With optB88-vdW, we obtain for SrCaS6 in P-4, no. 81 an electron band mass of 0.60 m0.
Calculations on a sheet of WMo2Se3Te3 in Cm (1 layer) with vdW-DF-cx yield a calculated bandgap of 1.39 eV.
Calculations on Y4IrPd3 in P4/mmm with r2SCAN yield a C11 of 148 GPa, a C12 of 90.0 GPa, a C13 of 77.1 GPa, a C33 of 162 GPa, a C44 of 35.8 GPa and a C66 of 34.0 GPa.
With r²SCAN + spin-orbit coupling, we obtain for Ni4PtCu in Cmmm, no. 65 a MAE/V of 0.52 MJ/m³, a magnetic anisotropy energy (MAE) of 0.056 meV per magnetic atom, an anisotropy field of 2.5 T, a hardness parameter κ of 1.54, a theoretical maximum energy product of 55 kJ/m³ and a spin-only magnetisation of 0.52 T.
Calculations on Li2CdSiO4 in I-42m, no. 121 with r2SCAN yield a volume per atom of 10.7 Å³/atom. In experiments on Li2CdSiO4 (Pnma), the volume is 11.11 Å³/atom (diffraction).
Calculations on MgTi6In in Fm-3m with PBEsol yield a mass per unit volume of 5.11 g/cm^3, an E_compound − E_competing phases of 83 meV per atom and a DOS at E_F of 1.09 per eV per atom.
Calculations on SrCaSn6 in P-6m2 with r2SCAN yield a bandwidth of hyperbolic dispersion of 0.00 eV and an average interband ε₂ between 800 and 2500 nm of 44.
Calculations on N on O's site in inverse spinel Mg2SnO4 in Imma (site 8i at 0.23 0.25 0.0) with r²SCAN with HSE06 band edges yield a (+/0) CTL above the VBM of 0.93 eV, a (+/0) CTL below the CBM of 3.55 eV, a (0/−) CTL above the VBM of 2.47 eV and a (0/−) CTL below the CBM of 2.00 eV.